Calculated properties

Task: estimate the GGA-PBEsol result for the Lu-Pt compound Lu2Pt (Pnma, #62).
Answer: electronic density of states near the Fermi level (within about 0.4 eV) 0.847 states/eV per atom

Q: What does r²SCAN+rVV10 give for Ta5N6(10-10) [P63/mcm] on top of W(100) [Pm-3n]?
A: The work of separation is 5.41 J/m^2, the smallest cross-interface atomic separation is 2.20 angstrom and the contact potential difference Φ(film) − Φ(substrate) is -1.16 eV.

Task: estimate the r²SCAN+rVV10 result for sodium promethium bromide (NaPmBr4) (P2/m, #10).
Answer: effective mass of holes at 4° to the bc-plane normal 0.72 m_e, mh* (∥ b) 2.6 m_e and effective mass of holes at 4° to the c-axis 3.4 m_e

When Sc(TeO3)F (Pnna) is measured, the volume is 14.60 Å³/atom (293 K, diffraction).
Q: What does r²SCAN give for Sc(TeO3)F (Pnna, #52)?
A: The cell volume per atom is 14.8 Å^3/atom.

Q: What does DFT-LDA give for the La-Zn-Sn compound La2Zn5Sn3 (P-4m2, #115)?
A: The cell volume per atom is 21.4 Å^3/atom.

Q: What does GGA-PBEsol give for the Ti-Mn-Co-Ga compound TiMnCoGa (F-43m, #216) (-2.4% biaxial strain parallel to (001), zero out-of-plane strain)?
A: The electronic density of states near the Fermi level (within about 0.2 eV) is 1.023 states/eV per atom, the average electron speed at the Fermi level is 1.397 10⁵ m/s, the spin polarization P close to the Fermi level is -87.76 %, the maximum local spin moment is 0.852 Bohr magnetons, the magnetocrystalline anisotropy energy (positive for an easy axis) is -0.007 meV atom⁻¹ and the magnetocrystalline anisotropy energy per unit volume (positive values favor an easy axis) is -0.092 MJ/m³.

Q: What does r²SCAN+U+rVV10 give for Fr3NaMn2Cl8 (P-3m1)?
A: The electron effective mass m* is 0.48 m_e.

Q: What does HSE give for the (C_O + Hf_In) complex in bixbyite diindium trioxide (Ia-3, #206) (remark: C_O–Hf_In(+7) may not be converged; C_O(+6) may not be converged)?
A: The Eb (positive means attraction) for Fermi level at the host's own trapped hole's level is -2.37 eV.